Calculated properties

Sr₆NbO₈ (111) (space group Fm3̄m), terminated by half a plane of Sr over O by DFT-r2SCAN → average surface energy 0.60 J m⁻², mean direction-averaged surface stress (tensile positive) 0.1 N/m
Au(111) [Fm3̄m] on top of GaSb(111)B [F4̄3m], lattice match 2 by r2SCAN+rVV10 → closest atomic contact across the interface 2.52 Å, interfacial dipole energy 0.131 eV
orthorhombic CaTiO3 (space group Pnma) by HSE06, of the electrons alone, at long wavelengths → refractive index n 2.244, birefringence 0.008; vs experimental value: refractive index = 2.34 (perovskite, natural mineral), size of the birefringence = 0.017 (perovskite, at 589 nm)
Sc₄SeS₃ (space group Cmmm) by derived from ABINIT (r2SCAN) and from the RPA on formation and cohesion (on r2SCAN's orbitals) → unsigned error in the DFT E_form relative to RPA 0.071 eV per atom
Rb₂KAlO₃ (space group C2/m) by DFT-r2SCAN → ρ_calc 3.61 g/cm^3, signed distance to the hull of all other phases (positive above) 4 meV/atom, cohesive energy (E_coh) 4.19 eV per atom
HgMoO₄ (space group C2/c) by DFT-r2SCAN → dν/dP of the highest-wavenumber mode -1.9 cm-1/GPa, mode Grüneisen parameter γ of the highest optical phonon -0.12, smallest Gruneisen parameter of phonon modes at 50 cm-1 and above -0.2, B 56 GPa
CaPtSi (space group Pnma) by DFT-r2SCAN → (ρλ)_max (worst transport axis) 21.8 ×10⁻¹⁶ Ω m²
ZrFeGe3 (space group Pbcm) by DFT-r2SCAN → total magnetic moment per atom 0.0 μB/atom
Ra₃Bi₄O₁₂ (space group Im3̄m) by DFT-r2SCAN → incompressibility 118 GPa
Li2Zn2Mo2O9 (space group P-3c1), (0001) surface by DFT-r2SCAN → surface ionization potential 8.0 eV
Sr2GeO4 (space group Pnma) by DFT-r2SCAN → average volume per atom 15 Å3/atom
defect chalcopyrite ZnIn₂Se₄ by DFT-HSE06 → calculated band-gap energy 2.0 eV; vs experimental value: band gap = 1.82 eV
UNi4In (space group F-43m), +0.5% uniaxial strain along [110] by DFT-PBEsol → calculated band-gap energy 0.0 eV
Sc₄Co₃ (space group R3̄m) by DFT-r2SCAN → relative change in magnetic moment per unit volumetric strain, (dM/M)/(dV/V) 2.95, bulk modulus (K) 78.2 GPa
V₂S₃ (space group P1̄), Cl replacing S (site 2 of 3), 1 out of 18 by DFT-r2SCAN (remark: doubtful) → substitution energy -0.6 eV
HfSnPtSe₆ (space group Cm), 2D form, number of layers: 2 by MACE-MPA-0+D3(BJ) (machine-learned potential) → cleaving energy 0.5 J m⁻²